Simulation summary

fluorite-type H2Ti / PBE / density of states within about 0.2 eV of the Fermi energy 0.585 states/eV per atom / average electron speed at the Fermi level 1.891 10⁵ m/s
BeCuS2 (No. 115) / LDA / density of states within about 0.2 eV of the Fermi energy 0.510 states/eV per atom / average electron speed at the Fermi level 3.247 10⁵ m/s
2H-Ag / PBE+rVV10L / density of states within about 0.2 eV of the Fermi energy 0.288 states/eV per atom / average electron speed at the Fermi level 12.95 10⁵ m/s / direction-averaged Drude plasma frequency 9.067 eV / ħω_p,ab 9.066 eV / c-axis unscreened plasma energy 9.071 eV / orientation-averaged ρλ product 8.228 10⁻¹⁶ Ω m²; vs lab value: Ag (Fm-3m): plasma energy 9.1 eV (300 K, infrared Drude fit), plasma energy 9.2 eV (Drude fit with constant interband permittivity), plasma energy 9.02 eV (Drude fit to optical data)
HfSi (No. 194), (11-20) face, 13.1 Å thick / PBEsol / density of states within about 0.2 eV of the Fermi energy 0.401 states/eV per atom
MgCNi3 (Pm-3m), -1% biaxial strain in the (001) plane / LDA / density of states within about 0.2 eV of the Fermi energy 0.840 states/eV per atom / strain-induced change in total energy 2.890 meV/atom / mean biaxial stress (tension positive) -4.421 GPa
AlB2-type TaB2 (P6/mmm), at 6 GPa / PBEsol / density of states within about 0.2 eV of the Fermi energy 0.325 states/eV per atom / average electron speed at the Fermi level 9.006 10⁵ m/s / isotropic shear modulus μ (Hill approximation) 228.8 GPa / isotropic Young's modulus in the Voigt–Reuss–Hill (VRH) scheme 561.9 GPa / elastic tensor component C11 673.8 GPa / elastic tensor component C12 155.3 GPa; vs lab value: TaB2 (P6/mmm) at ambient pressure: shear modulus 228 GPa (powder), Young's modulus 551 GPa
CoO2, freestanding sheet, bilayer, 180° twist, O on top of Co / PBE+D3(BJ) / density of states within about 0.2 eV of the Fermi energy 0.753 states/eV per atom / spin polarization near EF -76.63 % / maximum site-projected spin moment 0.744 Bohr magnetons / binding energy per unit area between the two layers 0.291 J/m²
fluorite-type AuGa2 / revPBE / density of states within about 0.2 eV of the Fermi energy 0.333 states/eV per atom / average electron speed at the Fermi level 11.31 10⁵ m/s / isotropic shear modulus μ (Hill approximation) 16.73 GPa / isotropic Young's modulus in the Voigt–Reuss–Hill (VRH) scheme 46.33 GPa / elastic tensor component C11 80.59 GPa / elastic tensor component C12 60.11 GPa
AuCd-type MoPt, (010) in-plane biaxial strain of +0.75% / PBE / density of states within about 0.2 eV of the Fermi energy 0.754 states/eV per atom / average electron speed at the Fermi level 3.708 10⁵ m/s / strain-induced change in total energy 3.066 meV/atom / mean biaxial stress (tension positive) 4.197 GPa
fluorite-type PtSn2 / optB86b-vdW / density of states within about 0.2 eV of the Fermi energy 0.355 states/eV per atom / average electron speed at the Fermi level 9.070 10⁵ m/s
alpha-Tl, under 2 GPa / PBEsol / density of states within about 0.2 eV of the Fermi energy 0.391 states/eV per atom / average electron speed at the Fermi level 12.21 10⁵ m/s / isotropic shear modulus μ (Hill approximation) 7.43 GPa / isotropic Young's modulus in the Voigt–Reuss–Hill (VRH) scheme 21.19 GPa / elastic tensor component C11 52.12 GPa / elastic tensor component C12 45.47 GPa; vs lab value: Tl (P63/mmc) at ambient pressure: shear modulus 2.71 GPa, Young's modulus 8.27 GPa, C12 35.4 GPa (single crystal, 300 K); Tl (hexagonal, P63/mmc) at ambient pressure: C11 41.9 GPa (single crystal, 298 K)
Mo2Zr Laves phase, (001) in-plane biaxial strain of +2.4% / r2SCAN / density of states within about 0.2 eV of the Fermi energy 0.534 states/eV per atom / direction-averaged Drude plasma frequency 4.990 eV / ħω_p,ab 5.034 eV / c-axis unscreened plasma energy 4.900 eV / orientation-averaged ρλ product 12.23 10⁻¹⁶ Ω m² / ρλ perpendicular to the c-axis 12.09 10⁻¹⁶ Ω m²
D022 Al3Nb / PBEsol / density of states within about 0.2 eV of the Fermi energy 0.133 states/eV per atom / isotropic shear modulus μ (Hill approximation) 110.2 GPa / isotropic Young's modulus in the Voigt–Reuss–Hill (VRH) scheme 259.2 GPa / elastic tensor component C11 257.1 GPa / elastic tensor component C12 101.5 GPa / elastic tensor component C13 50.23 GPa
Pt, (001) face, 6.0 Å thick / rVV10 / density of states within about 0.2 eV of the Fermi energy 1.895 states/eV per atom
CInTi2 MAX phase / PW91+SOC / density of states within about 0.2 eV of the Fermi energy 0.310 states/eV per atom
Al3Hf (No. 221), keeping the HfIr3 lattice / LDA / density of states within about 0.2 eV of the Fermi energy 0.408 states/eV per atom